{"formula": "chalcopyrite AgAlS2", "case": "-1% uniaxial deformation along [001]", "xc": "DFT-PBEsol", "cell volume per atom [Å3/atom]": 20.6, "observed": "unstrained AgAlS2 (I-42d): volume = 20.80 Å³/atom (diffraction)"}
{"formula": "cubic Rh4Cd3Pb", "sg": "Im-3m", "xc": "DFT-PBEsol", "cell volume per atom [Å3/atom]": 16.3}
{"formula": "monoclinic C6H4ClNO", "sg": "P21", "case": "under biaxial strain of -2% in the (100) plane", "xc": "CHGNet 0.3.0+D3(BJ) (machine-learned potential)", "cell volume per atom [Å3/atom]": 10.8}
{"formula": "RbBr2Cl", "sg": "R3m", "xc": "r2SCAN+rVV10", "cell volume per atom [Å3/atom]": 31.4}
{"formula": "tetragonal Mn3AsPo2", "sg": "I4/mmm", "xc": "r2SCAN+rVV10", "cell volume per atom [Å3/atom]": 28.1}
{"formula": "monoclinic BaPbHf2O6", "sg": "Cm", "xc": "HISS", "cell volume per atom [Å3/atom]": 15.7}
{"formula": "monoclinic Li2CuAt3", "sg": "Cc", "xc": "r2SCAN+rVV10", "cell volume per atom [Å3/atom]": 33.3}
{"formula": "orthorhombic CsAuCmTe3", "sg": "Cmcm", "xc": "r2SCAN+rVV10", "cell volume per atom [Å3/atom]": 35.3}
{"formula": "AsF3", "sg": "Pna21", "xc": "r2SCAN+rVV10", "cell volume per atom [Å3/atom]": 15.0}
{"formula": "trigonal PbZnTeO6", "sg": "P321", "xc": "DFT (r2SCAN)", "cell volume per atom [Å3/atom]": 12.0}
{"formula": "trigonal ZrSSe", "sg": "P3m1", "case": "at a pressure of 4.5 GPa", "xc": "r2SCAN+D3(BJ)", "cell volume per atom [Å3/atom]": 21.9}
{"formula": "rhombohedral Ti3V2Sb(PO4)6", "sg": "R3", "xc": "r2SCAN+U", "cell volume per atom [Å3/atom]": 12.4}